DFT results

At the HSEsol level, CsSnBrCl2 in P4/mmm shows an E_f of -1.44 eV per atom.
According to PET-OMAD-S (machine-learned potential), Sc2AlC2 in I4/mmm has an E_f of -0.46 eV per atom.
At the r²SCAN+rVV10 level, Li2PdF4 in I4/m shows an E_f of -2.36 eV per atom.
According to r²SCAN+rVV10, PtTe2I6 in P-1 has an E_f of -0.17 eV per atom.
At the r2SCAN meta-GGA level, KFeTi2O6 in Immm shows an E_f of -2.74 eV per atom.
Experiment gives BiI3 (R-3) a formation enthalpy of -151 kJ/mol (298 K). According to r²SCAN+rVV10, BiI3 in Imm2 has an E_f of -0.45 eV per atom.
According to r2SCAN meta-GGA, LiAcHfO4 in P4/nmm has an E_f of -3.40 eV per atom.
As measured, GaRu (Pm-3m) has a formation enthalpy of -70.8 kJ/mol (powder, high-temperature direct synthesis calorimetry). At the r2SCAN meta-GGA level, CsCl-type GaRu shows an E_f of -0.33 eV per atom.